{"formula": "cubic Hf-Zr-Mo-Ir compound HfZrMoIr", "sg": "F-43m, cubic", "xc": "optB88-vdW", "DOS within ~0.2 eV of E_F [states/eV per atom]": 0.841, "mean Fermi velocity ⟨v_F⟩ [10⁵ m/s]": 3.947}
{"formula": "TiTaNiCu2", "sg": "P4/nmm", "case": "-3.6% biaxial strain in the (110) plane", "xc": "GGA-PBEsol", "DOS within ~0.2 eV of E_F [states/eV per atom]": 0.565, "strain energy [meV atom⁻¹]": 41.25, "average in-plane stress (σ_xx + σ_yy)/2 (tensile > 0) [GPa]": -14.37}
{"formula": "TiGe2", "sg": "P6222", "case": "(11-20) surface, 10.6 Å film", "xc": "rVV10", "DOS within ~0.2 eV of E_F [states/eV per atom]": 0.656}
{"formula": "Pd2CuIn4", "sg": "C2/m", "case": "at 1 GPa", "xc": "GGA-PBEsol", "DOS within ~0.2 eV of E_F [states/eV per atom]": 0.353}
{"formula": "tetragonal lanthanum ruthenium germanide LaRu2Ge2", "sg": "I4/mmm, tetragonal", "xc": "DFT-LDA", "DOS within ~0.2 eV of E_F [states/eV per atom]": 0.452}
{"formula": "hexagonal AlBr2I", "sg": "P63/mmc, hexagonal", "xc": "MGGAC", "DOS within ~0.2 eV of E_F [states/eV per atom]": 0.748}
{"formula": "tetragonal iron aluminum silicide Fe2AlSi", "sg": "P4/mmm, tetragonal", "xc": "r²SCAN+SOC", "DOS within ~0.2 eV of E_F [states/eV per atom]": 0.837}
{"formula": "orthorhombic Ti-Ru-Co-Cu compound TiRuCoCu", "sg": "Pmmm, orthorhombic", "xc": "DFT-LDA", "DOS within ~0.2 eV of E_F [states/eV per atom]": 0.957, "mean Fermi velocity ⟨v_F⟩ [10⁵ m/s]": 2.821, "spin polarization P close to the Fermi level [%]": -27.77, "largest single-site spin moment (m_max) [μB]": 0.949, "MAE per atom (> 0 for easy axis) [meV atom⁻¹]": 0.005, "volumetric magnetocrystalline anisotropy K_mc (positive for easy axis, negative for easy plane) [MJ/m³]": 0.063}
{"formula": "HfHgGa2", "sg": "P4/mmm", "xc": "GGA-PBEsol", "DOS within ~0.2 eV of E_F [states/eV per atom]": 0.341, "mean Fermi velocity ⟨v_F⟩ [10⁵ m/s]": 7.358, "G_Hill [GPa]": 43.78, "Hill Young's modulus E_H [GPa]": 116.2, "elastic stiffness constant C11 [GPa]": 159.2, "elastic stiffness constant C12 [GPa]": 102.6}
{"formula": "Hf5TeS3", "sg": "Cm", "xc": "DFT-LDA", "DOS within ~0.2 eV of E_F [states/eV per atom]": 0.504}
{"formula": "rhombohedral platinum silver fluoride PtAgF6", "sg": "R-3, rhombohedral", "case": "uniaxial [1-100] strain of +3%, laterally clamped", "xc": "DFT-LDA", "DOS within ~0.2 eV of E_F [states/eV per atom]": 0.977}
{"formula": "tetragonal calcium cobalt ruthenium germanide CaCoRuGe2", "sg": "I-4m2, tetragonal", "xc": "HSE12", "DOS within ~0.2 eV of E_F [states/eV per atom]": 0.376}
{"formula": "orthorhombic Ag2AsSe3", "sg": "Imm2, orthorhombic", "case": "(010) face, 12.0 Å thick film", "xc": "r²SCAN+D4", "DOS within ~0.2 eV of E_F [states/eV per atom]": 0.396}
{"formula": "V2Au3", "sg": "P4/nmm", "case": "(110) surface, 7.0 Å film", "xc": "r2SCAN meta-GGA", "remark": "not the ground state; doubtful: the cells may be in different spin or electronic states, so their differences needn't come from the stated change", "DOS within ~0.2 eV of E_F [states/eV per atom]": 0.532, "spin polarization P close to the Fermi level [%]": 18.16}
{"formula": "MgErCu2", "sg": "Fm-3m", "xc": "r2SCAN meta-GGA", "remark": "not the ground state", "DOS within ~0.2 eV of E_F [states/eV per atom]": 0.810, "mean Fermi velocity ⟨v_F⟩ [10⁵ m/s]": 4.525, "spin polarization P close to the Fermi level [%]": -14.41, "G_Hill [GPa]": 27.59, "Hill Young's modulus E_H [GPa]": 73.72, "elastic stiffness constant C11 [GPa]": 108.1}
{"formula": "monoclinic Mo2WCo3AlGe2", "sg": "Pm, monoclinic", "xc": "r2SCAN meta-GGA", "DOS within ~0.2 eV of E_F [states/eV per atom]": 0.856}
{"formula": "cubic rhenium ruthenium rhodium germanide ReRuRhGe", "sg": "F-43m, cubic", "xc": "PBEsol+SOC", "DOS within ~0.2 eV of E_F [states/eV per atom]": 1.669}
{"formula": "tetragonal W-Ru-Cu compound WRuCu", "sg": "I4mm, tetragonal", "case": "using the NbRuCu cell parameters", "xc": "AM05", "DOS within ~0.2 eV of E_F [states/eV per atom]": 1.170, "mean Fermi velocity ⟨v_F⟩ [10⁵ m/s]": 1.909, "spin polarization P close to the Fermi level [%]": 0.84, "largest single-site spin moment (m_max) [μB]": 0.128}
{"formula": "Mn2PAs", "sg": "Pmn21", "case": "(010) surface, 10.6 Å film", "xc": "DFT-LDA", "DOS within ~0.2 eV of E_F [states/eV per atom]": 0.635, "spin polarization P close to the Fermi level [%]": -2.69, "largest single-site spin moment (m_max) [μB]": 2.893}
{"formula": "L12 CrPt3", "case": "+0.75% (001) biaxial strain", "expt.": "unstrained CrPt3 (Pm-3m): ordered moment = 2.88 μB (for Cr, polarized neutron diffraction)", "xc": "WC", "DOS within ~0.2 eV of E_F [states/eV per atom]": 1.250, "mean Fermi velocity ⟨v_F⟩ [10⁵ m/s]": 2.863, "spin polarization P close to the Fermi level [%]": 57.44, "largest single-site spin moment (m_max) [μB]": 2.698}
{"formula": "tetragonal Sr-Y-La-Ir compound Sr2YLaIr", "sg": "P4/mmm, tetragonal", "xc": "r²SCAN-L", "DOS within ~0.2 eV of E_F [states/eV per atom]": 1.053}
{"formula": "tetragonal Sr-Ti-Pt compound SrTiPt", "sg": "P4/nmm, tetragonal", "case": "using the SrHfPt cell parameters", "xc": "HSE06 hybrid DFT", "DOS within ~0.2 eV of E_F [states/eV per atom]": 0.804}
{"formula": "tetragonal Ga-Mg-Bi compound Ga2Mg5Bi", "sg": "I4/mmm, tetragonal", "xc": "HSE06 hybrid DFT", "DOS within ~0.2 eV of E_F [states/eV per atom]": 0.391}
{"formula": "monoclinic ordered TiGe0.5Si1.5", "sg": "C2, monoclinic", "xc": "optB88-vdW", "DOS within ~0.2 eV of E_F [states/eV per atom]": 0.378}